Crystal & Space group & System & experiment & Theory & Remark & Result \\
\hline
Y$_{5}$Ge$_{3}$ & I4/mcm & - & - & r²SCAN & - & magnetisation 0.051 T; spin polarisation at Fermi level 63 % \\
Y$_{3}$Rh$_{2}$Sb$_{3}$(041) & Cmcm & - & - & r²SCAN & - & surface energy 0.90 J/m² \\
NaTl3Br4 & Cmmm & neutral Tl vacancy (site 1 of 2), 32-atom cell & - & GGA-PBEsol & - & calculated widest gap near the Fermi level 1.879 eV; calculated gap between filled and empty levels 0.000 eV \\
Ba2(NO3)(OH)3 & P-62m & electrons & - & r2SCAN + spin-orbit coupling & The electrons are so heavy that they may hop rather than move in bands, which the calculation assumes & Seebeck coefficient at 600 K (doping 1e+18 per cm³) -761 μV/K; Seebeck coefficient at 600 K (doping 1e+19 per cm³) -563 μV/K; Seebeck coefficient at 600 K (doping 1e+20 per cm³) -365 μV/K; Seebeck coefficient at 600 K (doping 1e+21 per cm³) -173 μV/K \\
Ni$_{4}$Cu$_{3}$In$_{3}$ & P-3m1 & Au atom occupying a Cu lattice site (6-fold site), 1 in 9 & - & PET-MAD-S 1.6 (machine-learned potential) & - & substitution energy -0.20 eV \\
CoAgPtNiAl$_{4}$ & Pmm2 & 2 + 2 superlattice & - & optB88-vdW & doubtful: it includes the strain energy of another functional's geometry & formation energy -0.56 eV per atom \\
Zr$_{3}$NiIr$_{2}$Zn$_{2}$Ga & Amm2 & - & - & r²SCAN & - & colour CIELAB (L*) 79; colour CIELAB (a*) -1; colour CIELAB (b*) 0.00; colour CIELAB (C*) 1 \\
TaFeCo$_{2}$ & P4/mmm & - & - & r²SCAN & - & magnetic moment 0.71 μB per atom \\
Ti2PtCu2AuZn2 & P-4m2 & - & - & r²SCAN & - & unscreened plasma energy of free electrons 3.65 eV; lowest plasmon 13.77 eV; sunlight absorbed by an opaque piece 46 %; daylight through a 10 nm film 29 %; width of hyperbolic range 0.00 eV; mean interband ε2 from 800 to 2500 nm 30 \\
CoAu$_{2}$AgIn & P3m1 & - & - & PET-OMat-S (machine-learned potential) & - & volume 19.1 Å³ per atom \\
GdNi & Cmcm & - & a = 3.778, b = 10.334, c = 4.238 Å (295 K, on the paper's own axes) & LAK & - & lattice constant a 3.855 Å; lattice constant b 10.587 Å; lattice constant c 4.272 Å \\
Ca2SeS & R-3m & - & - & r²SCAN & - & highest phonon frequency 319 cm-1; highest longitudinal phonon frequency at gamma 318 cm-1; mean phonon frequency 175 cm-1; Debye temperature of the mean phonon frequency 336 K; widest phonon gap 0 cm-1; zero point energy 32.6 meV/atom \\